First-principles data

TASK predicts that rhombohedral KGdS2 (R-3m, #166) has a highest spin magnetic moment among all atomic sites of 6.764 μB.
r²SCAN gives monoclinic NiMnTi2N4 (P2_1/m, #11) a formation energy from the elements of -1.1 eV per atom.
r2SCAN+rVV10 predicts that CdZn3I6 (P21/m) has a formation energy from the elements of -0.6 eV per atom.
r²SCAN predicts that alpha-Ga2O3 (R-3c) has a r2SCAN phonon thermal conductivity in the a direction at 300 K from Boltzmann transport theory of 14.16 W/m·K, a κ_lat,b (300 K, BTE, r2SCAN) of 14.16 W/m·K, a c-axis κ_lat at 300 K from first-principles Boltzmann transport (r²SCAN) of 16.93 W/m·K, a MFP below which phonons contribute 50% of κ_lat at 300 K (r²SCAN, BTE) of 60.2 nm, a κL (avg., isotopically pure, 300 K, r2SCAN-BTE) of 15.21 W/m·K and a four-phonon scattering fraction for heat-carrying modes at 300 K from the Boltzmann transport equation with r2SCAN of 5.0 %. In the lab, Ga2O3 (β, C2/m) shows a thermal conductivity of 21 W/(m K).
HSE predicts that tetragonal Mg2Sc2Ni (I4/mmm, #139) ((001) plane strained biaxially by -1%) has a calculated energy gap of 0.0 eV.
HSE06 with spin–orbit coupling predicts that HgMgS (Hg fraction 0.625)/CdMgS (Cd fraction 0.5), pseudomorphic on ZnSe0.8125Te0.1875(001) has an electron barrier from Hg0.625Mg0.375S into Cd0.5Mg0.5S of 0.957 eV, a hole barrier from Hg0.625Mg0.375S into Cd0.5Mg0.5S of 0.624 eV, a calculated band gap Eg of Hg0.625Mg0.375S of 1.557 eV and a calculated band gap Eg of Cd0.5Mg0.5S of 3.138 eV.
r2SCAN+rVV10 gives monoclinic AsN2Se2 (C2/m, #12) a C46 of 2.3 GPa.
r2SCAN shifted to the HSE06 gap gives orthorhombic Ba3ThF10 (Cmcm, #63) a direct absorption onset at α = 1 μm⁻¹ of 8.92 eV, a calculated offset of the absorption onset above the band gap of 0.13 eV, a direct absorption onset at α = 10 μm⁻¹ of 9.37 eV, an α at 589 nm (direct transitions only) of 0.00 per μm and an ideal solar cell efficiency for a 0.5 μm thick absorber with direct absorption only of 0.0 %.
r2SCAN+D4 gives rhombohedral AgSe (R-3m, #166) a mass density of 6.26 g/cc, a formation energy ΔEcp relative to the most competing phases of 124 meV per atom and a DOS at EF of 0.35 per eV per atom.
PBEsol+DMFT gives tetragonal Fe7Ir (I4/mmm, #139) a max. long-lived d moment (PM state) of 2.023 μB and a max. d-shell μ_inst of 2.462 μB.
r2SCAN+U gives monoclinic K2LaCeO4 (P2/m, #10) a magnetic moment of 0.0 μB per atom.
HSE12s gives tetragonal LaPt2SbAs (P4/nmm, #129) a density of states within about 0.2 eV of the Fermi energy of 0.242 states/eV per atom.
optB88-vdW predicts that Sb substituting for Pb (Sb_Pb) in monoclinic PbHfO3 (P2_1/m, #11) (12.5% Sb doping) has a calculated largest energy gap near the Fermi level of 2.128 eV and a calculated electronic gap between occupied and empty levels of 0.000 eV. As measured, undoped PbHfO3 (perovskite, Pbam) has a band gap of 3.4 eV (optical measurement).
HSE gives orthorhombic inverse perovskite Sr3SiO a calculated minimum direct band gap of 0.71 eV. Experimentally, it has an optical gap of 0.84 eV (from a Tauc plot for a direct gap, at room temperature, by diffuse reflectance, on a pressed powder).
r²SCAN gives Ga-1212 Sr2EuCu2GaO7 (absolute temperature 600 K) a median heat-carrier MFP of 6.9 nm, a median group velocity of heat-carrying phonons of 2.7 km/s and a τ_median of heat-conducting phonons of 2.6 ps.
r²SCAN gives rhombohedral Y8CAs4S3 (R-3m, #166) a volume-normalized absorption cross section of a small nanosphere in water (400–700 nm) of 12 μm²/μm³ and a volume-normalized absorption cross section of a small nanosphere in water (700–1350 nm) of 13 μm²/μm³.
r²SCAN predicts that monoclinic BaAgZnF6 (C2, #5) has a DOS effective mass md* of the conduction band of 9.7 mₑ, a NC (300 K) of 7.6e+20 cm⁻³, a CB1–CB2 separation within the CBM spin channel of 3.59 eV, an energy separation to the opposite-spin conduction band minimum of 3.43 eV, an effective mass of holes of 17 mₑ and a density of states effective mass of holes of 8.9 mₑ.
r²SCAN gives Zr3O3N2 (Cmcm) (at 300 K) a median heat-carrier MFP of 91 nm, a median group velocity of heat-carrying phonons of 3.6 km/s and a τ_median of heat-conducting phonons of 21 ps.
r²SCAN gives orthorhombic NiAuF (Pmn2_1, #31) an average on-site force constant of Ni of 148 N/m, an average on-site force constant of Au of 115 N/m and an average on-site force constant of F of 105 N/m.
PBEsol with spin–orbit coupling predicts that LaOs2Si2 (I4/mmm) has a high-energy cut-off of the phonon spectrum of 50 meV.
r2SCAN+U predicts that MgCoSiO4 (Pnma) has a volume per atom of 10 Å³/atom.
EAM (force field) predicts that W4Mo3 (R-3m) has a volume per atom of 16 Å³/atom.
r²SCAN gives a (10-17) slab of rhombohedral Ta2MnCo3 (R-3m, #166) a surface formation energy of 2.8 J m⁻².
DFT-LDA gives MoSi2-type OsAl2 a formation energy from the elements of -0.6 eV per atom.
r2SCAN+U+rVV10 predicts that RbNpVBr6 (P-31c) has an E_hull of 69 meV per atom, a mass density of 4.34 g/cc and a ΔHf (incl. SOC) of -1.637 eV per atom.
r²SCAN predicts that orthorhombic CaGa2S4 (Cccm, #66) has an electronic dielectric permittivity εel (r2SCAN meta-GGA) of 5.25.
r2SCAN+U predicts that triclinic CaCr2(PO4)2 (P-1, #2) has a C24 of 7.0 GPa, a C25 of -10.9 GPa, a C26 of -3.6 GPa, a C34 of 2.4 GPa, a C35 of -13.3 GPa and a C36 of 0.2 GPa.
r2SCAN+rVV10 gives monoclinic Cd2InBi5 (Cm, #8) a Vzz(In) of 2.08 ×10²¹ V/m², an EFG asymmetry parameter η at the In site of 0.39, a magnitude of e²qQ/h at the In site of 38.7 MHz and a highest NQR transition frequency for In of 6.38 MHz.
r2SCAN+rVV10 gives trigonal Gd2BiI2 (P-3m1, #164) an exfoliation energy of 13.7 meV/Å^2 and a non-dispersion part of the exfoliation energy of 2.05 meV/Å^2.
r2SCAN+U predicts that monoclinic CuCrF5 (C2/c, #15) has a dNN(Cu–F) of 1.84 Å and a dNN(Cr–F) of 1.89 Å.
r2SCAN+U predicts that Nd2Co(SO4)2(TeO3)2 (P-1) has an incompressibility of 46 GPa.
MACE-MPA-0 (machine-learned potential) gives tetragonal Mn4Fe4Ni (I4/mmm, #139) a Voigt–Reuss–Hill shear modulus of 60.20 GPa, a Young's modulus (Voigt–Reuss–Hill average) of 147.8 GPa, an elastic stiffness constant C11 of 127.0 GPa, an elastic stiffness constant C12 of 80.96 GPa, an elastic stiffness constant C13 of 78.13 GPa and an elastic stiffness constant C33 of 97.56 GPa.